DFT results

1. rock-salt CsF (Fm-3m): r2SCAN directional harmonic mean hole mass ⟨1/m_h*⟩⁻¹ 1.869 m_e
2. hexagonal zinc sulfide, +1% biaxial strain parallel to (0001): PBEsol+D3(BJ) directional harmonic mean hole mass ⟨1/m_h*⟩⁻¹ 0.404 m_e, strain energy 1.802 meV atom⁻¹, mean in-plane stress σ_∥ (positive = tensile) 1.604 GPa [expt.: unstrained ZnS (P63mc): hole mass = 0.49 m_e (in the basal plane, top)]
3. PbAl2HfO6 (lead aluminum hafnium oxide) (P4/mmm), external pressure of 4 GPa: PBE directional harmonic mean hole mass ⟨1/m_h*⟩⁻¹ 0.437 m_e
4. HgSSe2Zn2 (I-4m2): PBEsol directional harmonic mean hole mass ⟨1/m_h*⟩⁻¹ 0.118 m_e, modulus of rigidity (Hill average) 23.38 GPa, E_VRH 62.54 GPa, stiffness matrix element C11 101.7 GPa, stiffness matrix element C12 34.73 GPa
5. ordered Sc0.5Al0.5N (R3m), uniaxially strained by +1% along [1-100]: r2SCAN (remark: doubtful) directional harmonic mean hole mass ⟨1/m_h*⟩⁻¹ 2.143 m_e
6. cubic BaF2 (Fm-3m): RPBE (remark: doubtful) directional harmonic mean hole mass ⟨1/m_h*⟩⁻¹ 4.275 m_e
7. MgZn2O3 (magnesium zinc oxide) (I-4m2), [001] axis strained by +4.5%, remaining dimensions unchanged: RPBE+D3 directional harmonic mean hole mass ⟨1/m_h*⟩⁻¹ 0.677 m_e
8. rock-salt SrTe (Fm-3m), +1.2% biaxial strain in the (110) plane: WC directional harmonic mean hole mass ⟨1/m_h*⟩⁻¹ 0.333 m_e
9. PbCl2 (Fm-3m): rSCAN directional harmonic mean hole mass ⟨1/m_h*⟩⁻¹ 1.350 m_e
10. AlB3N4 (P-6m2), external pressure of 2 GPa: LDA directional harmonic mean hole mass ⟨1/m_h*⟩⁻¹ 1.217 m_e
11. ordered AlP0.5As0.5 (P3m1), +2.4% biaxial strain parallel to (11-20): PBEsol directional harmonic mean hole mass ⟨1/m_h*⟩⁻¹ 0.301 m_e, strain energy 12.00 meV atom⁻¹, mean in-plane stress σ_∥ (positive = tensile) 3.689 GPa
12. Br2GeI2Pb (P2/m): GLLB-SC (remark: doubtful) directional harmonic mean hole mass ⟨1/m_h*⟩⁻¹ 0.580 m_e
13. Ca3NSb (Pm-3m), -0.8% uniaxial strain along [001]: TASK directional harmonic mean hole mass ⟨1/m_h*⟩⁻¹ 0.265 m_e
14. CdInAlO4 (R3m): PBE+D4+U directional harmonic mean hole mass ⟨1/m_h*⟩⁻¹ 2.770 m_e
15. scheelite-type lead molybdate: PBEsol directional harmonic mean hole mass ⟨1/m_h*⟩⁻¹ 1.313 m_e, modulus of rigidity (Hill average) 26.55 GPa, E_VRH 71.22 GPa, stiffness matrix element C11 114.0 GPa, stiffness matrix element C12 69.99 GPa [expt.: shear modulus = 24 GPa, Young's modulus = 66 GPa, C11 = 109.2 GPa (single crystal), C12 = 68.3 GPa (single crystal)]
16. C (carbon) (Fd-3m), external pressure of 4 GPa: SCC-DFTB (tight binding) directional harmonic mean hole mass ⟨1/m_h*⟩⁻¹ 0.437 m_e [expt.: C (diamond, Fd-3m): hole mass = 1.1 m_e (single crystal, 1e+16 carriers per cm³, 300 K, type IIb, p-type, optical)]
17. C6PbSi5 (P3m1): GFN1-xTB (tight binding) directional harmonic mean hole mass ⟨1/m_h*⟩⁻¹ 1.496 m_e, modulus of rigidity (Hill average) 116.9 GPa, E_VRH 289.4 GPa, stiffness matrix element C11 356.6 GPa, stiffness matrix element C12 114.5 GPa
18. 3C-silicon carbide (F-43m), uniaxially strained by -2.4% along [110]: MS2 directional harmonic mean hole mass ⟨1/m_h*⟩⁻¹ 0.514 m_e, strain energy 9.525 meV atom⁻¹, σ_uniaxial (tensile > 0) -12.41 GPa [expt.: unstrained SiC (3C, F-43m): hole mass = 0.45 m_e]
19. tetragonal PbTiO3 (P4mm), +2% biaxial strain in the (001) plane, other dimensions held: r2SCAN directional harmonic mean hole mass ⟨1/m_h*⟩⁻¹ 0.566 m_e, strain energy 9.882 meV atom⁻¹, mean in-plane stress σ_∥ (positive = tensile) 6.197 GPa
20. AlAsGa2P2 (I-4m2): PBEsol directional harmonic mean hole mass ⟨1/m_h*⟩⁻¹ 0.211 m_e, modulus of rigidity (Hill average) 47.21 GPa, E_VRH 118.4 GPa, stiffness matrix element C11 152.7 GPa, stiffness matrix element C12 30.30 GPa
21. alpha-boron, -3% biaxial strain parallel to (0001): optB86b-vdW directional harmonic mean hole mass ⟨1/m_h*⟩⁻¹ 0.257 m_e, strain energy 24.93 meV atom⁻¹, mean in-plane stress σ_∥ (positive = tensile) -19.38 GPa [expt.: unstrained B (β-rhombohedral, R-3m): hole mass = 1.8 m_e]
22. InGa5N6 (indium gallium nitride) (Cm), uniaxially strained by +2% along [001]: GLLB-SC directional harmonic mean hole mass ⟨1/m_h*⟩⁻¹ 0.460 m_e
23. AsMg3Sb (C2/m): PBEsol directional harmonic mean hole mass ⟨1/m_h*⟩⁻¹ 0.158 m_e, modulus of rigidity (Hill average) 20.87 GPa, E_VRH 54.84 GPa, maximum zone-centre vibrational frequency of the computational cell 312.5 cm⁻¹, Poisson's ratio (Hill) 0.314, longitudinal wave velocity of the polycrystalline aggregate 4.496 km/s
24. rock-salt SrSe (Fm-3m), +0.75% uniaxial strain along [001]: MS2 directional harmonic mean hole mass ⟨1/m_h*⟩⁻¹ 0.486 m_e, strain energy 0.385 meV atom⁻¹, σ_uniaxial (tensile > 0) 0.726 GPa